DFT results

[r2SCAN+U] huntite-type YFe3(BO3)4 (R32): shear modulus = 60.9 GPa, Young's modulus = 164 GPa, Poisson ratio = 0.35, density = 4.09 g/cm³, hydrostatic bulk modulus = 174 GPa, universal anisotropy index = 1.7
[HSE06 hybrid DFT] TlV5S8 (Cm): theoretical band gap = 1.40 eV
[PET-MAD-S 1.6+D3(BJ) (machine-learned potential)] monoclinic Hf3SnSe8 (P2/m), 2D sheet, 1-layer: cleavage energy = 0.33 J/m²
[r2SCAN meta-GGA] triclinic Ca2ZrTiSi2O10 (P-1): elastic constant (C45) = 13.6 GPa, elastic constant (C46) = 11.8 GPa, elastic constant (C56) = 9.4 GPa
[r2SCAN meta-GGA] TaB2 contact to 4H-SiC (0001): interface energy = 1.41 J/m²
[r2SCAN meta-GGA] hcp Zn (P6_3/mmc) (remark: metallic, and in good metals electrons carry most of the heat): electronic thermal conductivity by Wiedemann Franz at 300 K = 120 W/(m K), bulk over shear modulus = 1.80, longitudinal sound speed = 4.29 km/s, transverse sound speed = 2.42 km/s, mean sound speed = 2.69 km/s, Debye temperature = 330 K, minimum lattice thermal conductivity = 0.86 W/(m K) [measured: longitudinal speed of sound = 4.187 km/s (293 K, rolled), transverse speed of sound = 2.44 km/s (298 K), mean speed of sound = 2.708 km/s (Debye average of CRC Handbook measured speeds), Debye temperature = 327 K (hcp)]
[r2SCAN meta-GGA] triclinic MgSb2O2(PO4)2 (P1): bulk over shear modulus = 1.99, longitudinal sound speed = 4.85 km/s, transverse sound speed = 2.66 km/s, mean sound speed = 2.97 km/s, Debye temperature = 366 K, minimum lattice thermal conductivity = 0.97 W/(m K)
[r2SCAN meta-GGA] orthorhombic CsIO4 (Pnma): hole mass (along b) = 5.9 m_e, hole mass (along c) = 42 m_e
[r2SCAN+rVV10 shifted to the HSE06 gap] tetragonal Ra2AmS6 (P4_2/nmc): refractive index at 589 nm (across c) = 1.43, refractive index at 589 nm (along c) = 2.28
[r2SCAN meta-GGA] MgOs3B4 (Cmcm): states at the Fermi level per eV per atom of its element (Os 5d) = 0.49, states at the Fermi level per eV per atom of its element (B 2p) = 0.14
[vdW-DF-cx] monoclinic GeAl2S4 (C2/m): hole mass (harmonic mean over directions) = 0.235 m_e
[r2SCAN shifted to the HSE06 gap] β-LiIO3: refractive index at long wavelengths = 1.85, electronic permittivity = 3.42, refractive index at 589 nm = 1.89, birefringence at long wavelengths = 0.070, birefringence at 589 nm = 0.075, Abbe number = 30 [measured: LiIO3 (P63): refractive index = 1.86 (single crystal), electronic permittivity = 3.61 (in the basal plane, measured optical dielectric tensor); LiIO3 (α, P63): size of the birefringence = 0.1406 (single crystal, at 1060 nm)]